Simulation summary

Crystal	Symmetry	Case	Method	Result	measured
HfCu2In	#225	-	PET-OMAD-S (machine-learned potential)	frequency of the lowest Γ-point optical mode (negative values denote imaginary frequencies) 133.6 1/cm; average linear CTE at room temperature 13.96 ×10⁻⁶ K⁻¹; Grüneisen parameter at room temperature 2.077; heat capacity at constant pressure (300 K) 98.88 J/(mol K); S at 298.15 K 156.28 J/(mol K)	-
alpha-cristobalite GeO2	#92	-	PET-OMAD-S (machine-learned potential)	frequency of the lowest Γ-point optical mode (negative values denote imaginary frequencies) 66.23 1/cm; average linear CTE at room temperature 8.663 ×10⁻⁶ K⁻¹; Grüneisen parameter at room temperature 0.247; heat capacity at constant pressure (300 K) 53.61 J/(mol K); S at 298.15 K 60.57 J/(mol K)	GeO2 (amorphous): Grüneisen parameter = 0.2 (293 K); GeO2 (amorphous, fused GeO2): linear thermal expansion coefficient = 7.6 10⁻⁶/K; GeO2 (tetragonal, P42/mnm): standard entropy = 9.5 cal/(mol K) (298 K); GeO2 (trigonal, C8 type, P3121): heat capacity = 52.09 J/(mol K) (298 K)
CdMgTe2	#160	-	PET-OMAD-S (machine-learned potential)	frequency of the lowest Γ-point optical mode (negative values denote imaginary frequencies) 27.28 1/cm; average linear CTE at room temperature 8.712 ×10⁻⁶ K⁻¹; Grüneisen parameter at room temperature 0.843; heat capacity at constant pressure (300 K) 96.40 J/(mol K); S at 298.15 K 173.64 J/(mol K)	-
ReSi	#198	-	PBEsol	frequency of the lowest Γ-point optical mode (negative values denote imaginary frequencies) 128.7 1/cm; average linear CTE at room temperature 6.091 ×10⁻⁶ K⁻¹; Grüneisen parameter at room temperature 1.825; heat capacity at constant pressure (300 K) 45.08 J/(mol K); S at 298.15 K 53.46 J/(mol K)	-
L12 ScGa3	-	-	PET-OMAD-S (machine-learned potential)	frequency of the lowest Γ-point optical mode (negative values denote imaginary frequencies) 123.8 1/cm; average linear CTE at room temperature 19.26 ×10⁻⁶ K⁻¹; Grüneisen parameter at room temperature 1.883; heat capacity at constant pressure (300 K) 98.28 J/(mol K); S at 298.15 K 142.56 J/(mol K)	-
half-Heusler ScNiSb	-	-	PBEsol	frequency of the lowest Γ-point optical mode (negative values denote imaginary frequencies) 204.4 1/cm; average linear CTE at room temperature 9.758 ×10⁻⁶ K⁻¹; Grüneisen parameter at room temperature 1.598; heat capacity at constant pressure (300 K) 70.65 J/(mol K); S at 298.15 K 89.85 J/(mol K)	-
MgAgSb	F-43m	at 6 GPa	PBEsol	frequency of the lowest Γ-point optical mode (negative values denote imaginary frequencies) 161.2 1/cm; average linear CTE at room temperature 11.02 ×10⁻⁶ K⁻¹; Grüneisen parameter at room temperature 1.667; heat capacity at constant pressure (300 K) 72.54 J/(mol K); S at 298.15 K 109.50 J/(mol K)	MgAgSb (F-43m) at ambient pressure: linear thermal expansion coefficient = 21 10⁻⁶/K (300 to 693 K, high-temperature powder X-ray diffraction)
chernovite-(Y) (YAsO4)	-	-	PBEsol	frequency of the lowest Γ-point optical mode (negative values denote imaginary frequencies) 85.09 1/cm; average linear CTE at room temperature 3.939 ×10⁻⁶ K⁻¹; Grüneisen parameter at room temperature 0.669; heat capacity at constant pressure (300 K) 111.66 J/(mol K); S at 298.15 K 114.78 J/(mol K)	heat capacity = 120.75 J/(mol K) (single crystal, 298.15 K)
K3Sb	P63/mmc	-	PET-OMAD-S (machine-learned potential)	frequency of the lowest Γ-point optical mode (negative values denote imaginary frequencies) 35.28 1/cm; average linear CTE at room temperature 42.88 ×10⁻⁶ K⁻¹; CTE perpendicular to c at room temperature 36.46 ×10⁻⁶ K⁻¹; linear thermal expansion coefficient parallel to the c axis at room temperature 55.70 ×10⁻⁶ K⁻¹; Grüneisen parameter at room temperature 1.607; heat capacity at constant pressure (300 K) 104.40 J/(mol K)	-
In2PN	#160	-	PET-OMAD-S (machine-learned potential)	frequency of the lowest Γ-point optical mode (negative values denote imaginary frequencies) 62.27 1/cm; average linear CTE at room temperature 4.893 ×10⁻⁶ K⁻¹; CTE perpendicular to c at room temperature 5.856 ×10⁻⁶ K⁻¹; linear thermal expansion coefficient parallel to the c axis at room temperature 2.966 ×10⁻⁶ K⁻¹; Grüneisen parameter at room temperature 0.702; heat capacity at constant pressure (300 K) 86.52 J/(mol K)	-
RuCu	#187	-	PET-OMAD-S (machine-learned potential)	frequency of the lowest Γ-point optical mode (negative values denote imaginary frequencies) 132.2 1/cm; average linear CTE at room temperature 8.872 ×10⁻⁶ K⁻¹; CTE perpendicular to c at room temperature 5.850 ×10⁻⁶ K⁻¹; linear thermal expansion coefficient parallel to the c axis at room temperature 14.92 ×10⁻⁶ K⁻¹; Grüneisen parameter at room temperature 1.927; heat capacity at constant pressure (300 K) 48.04 J/(mol K)	-
CdZnO2	P3m1	-	PET-OMAD-S (machine-learned potential)	frequency of the lowest Γ-point optical mode (negative values denote imaginary frequencies) 64.19 1/cm; average linear CTE at room temperature 2.526 ×10⁻⁶ K⁻¹; CTE perpendicular to c at room temperature 3.082 ×10⁻⁶ K⁻¹; linear thermal expansion coefficient parallel to the c axis at room temperature 1.414 ×10⁻⁶ K⁻¹; Grüneisen parameter at room temperature 0.344; heat capacity at constant pressure (300 K) 83.64 J/(mol K)	-
WSiC2	#186	-	PBEsol	frequency of the lowest Γ-point optical mode (negative values denote imaginary frequencies) 57.54 1/cm; average linear CTE at room temperature 2.513 ×10⁻⁶ K⁻¹; Grüneisen parameter at room temperature 0.720; heat capacity at constant pressure (300 K) 68.56 J/(mol K); S at 298.15 K 75.60 J/(mol K)	-
L12 HfRh3	-	-	PET-OMAD-S (machine-learned potential)	frequency of the lowest Γ-point optical mode (negative values denote imaginary frequencies) 134.6 1/cm; average linear CTE at room temperature 8.580 ×10⁻⁶ K⁻¹; Grüneisen parameter at room temperature 2.133; heat capacity at constant pressure (300 K) 96.68 J/(mol K); S at 298.15 K 136.48 J/(mol K)	-
monoclinic ZrO2	-	at a pressure of 6 GPa	PET-OMAD-S (machine-learned potential)	frequency of the lowest Γ-point optical mode (negative values denote imaginary frequencies) 177.3 1/cm; average linear CTE at room temperature 5.933 ×10⁻⁶ K⁻¹; Grüneisen parameter at room temperature 0.903; heat capacity at constant pressure (300 K) 56.04 J/(mol K); S at 298.15 K 48.57 J/(mol K)	ZrO2 (baddeleyite, P21/c) at ambient pressure: heat capacity = 56.1 J/(mol K) (298 K); ZrO2 (monoclinic, P21/c) at ambient pressure: linear thermal expansion coefficient = 7.59 10⁻⁶/K (298 to 1273 K); ZrO2 (α, P21/c) at ambient pressure: standard entropy = 50.36 J/(mol K) (298 K)
Ta3Sb	#223	-	PET-OMAD-S (machine-learned potential)	frequency of the lowest Γ-point optical mode (negative values denote imaginary frequencies) 90.32 1/cm; average linear CTE at room temperature 7.798 ×10⁻⁶ K⁻¹; Grüneisen parameter at room temperature 1.983; heat capacity at constant pressure (300 K) 97.28 J/(mol K); S at 298.15 K 148.60 J/(mol K)	-
Zr2TaC3	#139	-	PBEsol	frequency of the lowest Γ-point optical mode (negative values denote imaginary frequencies) 163.0 1/cm; average linear CTE at room temperature 5.474 ×10⁻⁶ K⁻¹; Grüneisen parameter at room temperature 1.716; heat capacity at constant pressure (300 K) 113.22 J/(mol K); S at 298.15 K 108.96 J/(mol K)	-
In2AlN3	P-3m1	-	PBEsol	frequency of the lowest Γ-point optical mode (negative values denote imaginary frequencies) 113.7 1/cm; average linear CTE at room temperature 10.47 ×10⁻⁶ K⁻¹; CTE perpendicular to c at room temperature 10.85 ×10⁻⁶ K⁻¹; linear thermal expansion coefficient parallel to the c axis at room temperature 9.703 ×10⁻⁶ K⁻¹; Grüneisen parameter at room temperature 2.110; heat capacity at constant pressure (300 K) 123.06 J/(mol K)	-
A15 Nb3Ir	-	-	PET-OMAD-S (machine-learned potential)	frequency of the lowest Γ-point optical mode (negative values denote imaginary frequencies) 107.9 1/cm; average linear CTE at room temperature 6.408 ×10⁻⁶ K⁻¹; Grüneisen parameter at room temperature 1.666; heat capacity at constant pressure (300 K) 96.56 J/(mol K); S at 298.15 K 143.04 J/(mol K)	-
Al3PN2	#119	-	PBEsol	frequency of the lowest Γ-point optical mode (negative values denote imaginary frequencies) 172.3 1/cm; average linear CTE at room temperature 3.371 ×10⁻⁶ K⁻¹; Grüneisen parameter at room temperature 0.653; heat capacity at constant pressure (300 K) 107.10 J/(mol K); S at 298.15 K 90.30 J/(mol K)	-
In2GaN3	P-3m1	-	PET-OMAD-S (machine-learned potential)	frequency of the lowest Γ-point optical mode (negative values denote imaginary frequencies) 107.6 1/cm; average linear CTE at room temperature 14.69 ×10⁻⁶ K⁻¹; CTE perpendicular to c at room temperature 15.12 ×10⁻⁶ K⁻¹; linear thermal expansion coefficient parallel to the c axis at room temperature 13.82 ×10⁻⁶ K⁻¹; Grüneisen parameter at room temperature 2.621; heat capacity at constant pressure (300 K) 131.40 J/(mol K)	-
GaAl2P3	#156	-	PET-OMAD-S (machine-learned potential)	frequency of the lowest Γ-point optical mode (negative values denote imaginary frequencies) 77.54 1/cm; average linear CTE at room temperature 3.217 ×10⁻⁶ K⁻¹; CTE perpendicular to c at room temperature 2.795 ×10⁻⁶ K⁻¹; linear thermal expansion coefficient parallel to the c axis at room temperature 4.060 ×10⁻⁶ K⁻¹; Grüneisen parameter at room temperature 0.455; heat capacity at constant pressure (300 K) 126.96 J/(mol K)	-
SrBi3	#221	-	PBEsol	frequency of the lowest Γ-point optical mode (negative values denote imaginary frequencies) 63.85 1/cm; average linear CTE at room temperature 23.48 ×10⁻⁶ K⁻¹; Grüneisen parameter at room temperature 2.560; heat capacity at constant pressure (300 K) 105.40 J/(mol K); S at 298.15 K 226.04 J/(mol K)	-
O3-NaRhO2	-	-	PBEsol	frequency of the lowest Γ-point optical mode (negative values denote imaginary frequencies) 175.2 1/cm; average linear CTE at room temperature 11.10 ×10⁻⁶ K⁻¹; Grüneisen parameter at room temperature 1.373; heat capacity at constant pressure (300 K) 78.92 J/(mol K); S at 298.15 K 71.00 J/(mol K)	-